Simulation summary

DFT (PBEsol) predicts that tetragonal GaZn2CuTe4 in I-42m (+1.6% biaxial strain in the (100) plane) has a lowest optical phonon at the zone centre (negative if imaginary) of 55.38 cm⁻¹.
r2SCAN meta-GGA gives trigonal CdMg2O3 in P-3m1 a lowest optical phonon at the zone centre (negative if imaginary) of 131.2 cm⁻¹, a mean lattice thermal conductivity at 300 K of 10.50 W/(m K), a lattice thermal conductivity across the c axis at 300 K of 11.66 W/(m K) and a mean lattice thermal conductivity at 300 K with a single isotope of each element of 10.85 W/(m K).
DFT (PBEsol) predicts that cubic AlV3 in Pm-3n has a lowest optical phonon at the zone centre (negative if imaginary) of 40.15 cm⁻¹.
DFT (PBEsol) gives hexagonal Cu6MoTi2 in P6/mmm a lowest optical phonon at the zone centre (negative if imaginary) of 92.82 cm⁻¹, a resistivity from phonons at 300 K (in the basal plane) of 32.60 μΩ cm, a resistivity from phonons at 300 K (along c) of 10.71 μΩ cm, an electron-phonon coupling constant λ of 0.236 and an electrons' mean free path at 300 K of 7.880 nm.
HSE06 hybrid DFT predicts that hexagonal AuSrSb in P-6m2 has a lowest optical phonon at the zone centre (negative if imaginary) of 35.25 cm⁻¹.
DFT (PBEsol) gives monoclinic ZrSi2O6 in Cm (on the lattice of ZrTi2O6) a lowest optical phonon at the zone centre (negative if imaginary) of -98.21 cm⁻¹, a mean electronic relative permittivity of 4.373 and a long-wavelength refractive index (mean over directions) of 2.091.
PET-OMat-S (machine-learned potential) predicts that Zr2VMoGa2 in P-4m2 has a lowest optical phonon at the zone centre (negative if imaginary) of 102.9 cm⁻¹.
DFT (PBEsol) predicts that tetragonal lead(IV) oxide in I4/m (-4.5% uniaxial strain along [110], other dimensions held) has a lowest optical phonon at the zone centre (negative if imaginary) of 42.43 cm⁻¹.
DFT-LDA gives α-krypton(II) fluoride in I4/mmm (at 8 GPa) a lowest optical phonon at the zone centre (negative if imaginary) of 229.6 cm⁻¹.
PET-OMat-S (machine-learned potential) gives orthorhombic Mn2B2Sn in Cmmm a lowest optical phonon at the zone centre (negative if imaginary) of 48.55 cm⁻¹.
DFT (PBEsol) gives tetragonal Cu8TiZrSc2 in I4/mmm a lowest optical phonon at the zone centre (negative if imaginary) of 40.82 cm⁻¹.
rVV10 predicts that NbWSe4 in P2/m (on the lattice of NbWS4) has a lowest optical phonon at the zone centre (negative if imaginary) of -33.05 cm⁻¹.
DFT (PBEsol) gives tetragonal IrMo2Si3 in P4/mmm (+2% biaxial strain in the (110) plane) a lowest optical phonon at the zone centre (negative if imaginary) of 52.71 cm⁻¹.
r2SCAN meta-GGA gives monoclinic ZnSeF in C2 (+2.4% biaxial strain in the (001) plane) a lowest optical phonon at the zone centre (negative if imaginary) of 63.03 cm⁻¹.
DFT (PBEsol) predicts that tetragonal BiCu3 in I4/mmm has a lowest optical phonon at the zone centre (negative if imaginary) of 44.43 cm⁻¹.
DFT (PBEsol) predicts that tetragonal Au4Pd4Ge in I4/mmm has a lowest optical phonon at the zone centre (negative if imaginary) of 70.75 cm⁻¹.
DFT (PBEsol) gives orthorhombic AlZn2PdPt2Ti3 in Amm2 a lowest optical phonon at the zone centre (negative if imaginary) of 80.66 cm⁻¹.
PET-OMAD-S (machine-learned potential) predicts that tetragonal GaYO2S in P4mm has a lowest optical phonon at the zone centre (negative if imaginary) of 150.9 cm⁻¹, a mean lattice thermal conductivity at 300 K of 13.70 W/(m K), a lattice thermal conductivity across the c axis at 300 K of 15.92 W/(m K), a lattice thermal conductivity along the c axis at 300 K of 9.267 W/(m K) and a mean lattice thermal conductivity at 300 K with a single isotope of each element of 13.76 W/(m K).
DFT (PBEsol) predicts that Y2ZrZn in P4mm has a lowest optical phonon at the zone centre (negative if imaginary) of 92.80 cm⁻¹.
r2SCAN meta-GGA predicts that SrSbNO2 in Ima2 has a lowest optical phonon at the zone centre (negative if imaginary) of -43.31 cm⁻¹.
DFT (PBEsol) predicts that tetragonal NiTa in P4/nmm has a lowest optical phonon at the zone centre (negative if imaginary) of 141.0 cm⁻¹.
DFT (PBEsol) predicts that Mg2GeO4 in Cmc21 (at 5 GPa) has a lowest optical phonon at the zone centre (negative if imaginary) of 70.35 cm⁻¹, a mean electronic relative permittivity of 3.666 and a long-wavelength refractive index (mean over directions) of 1.915. Measurements on Mg2GeO4 (Fd-3m) at ambient pressure find a refractive index of 1.769 (powder, at 589 nm, grain immersion in white light).
PET-OMat-S (machine-learned potential) gives tetragonal RhFe4Mn5 in P4/mmm a lowest optical phonon at the zone centre (negative if imaginary) of 80.69 cm⁻¹.
DFT (PBEsol) gives tetragonal Al2GaScN4 in P4mm (at 6 GPa) a lowest optical phonon at the zone centre (negative if imaginary) of 157.3 cm⁻¹, a mean lattice thermal conductivity at 300 K of 11.64 W/(m K), a lattice thermal conductivity across the c axis at 300 K of 12.94 W/(m K), a lattice thermal conductivity along the c axis at 300 K of 9.042 W/(m K) and a mean lattice thermal conductivity at 300 K with a single isotope of each element of 11.66 W/(m K).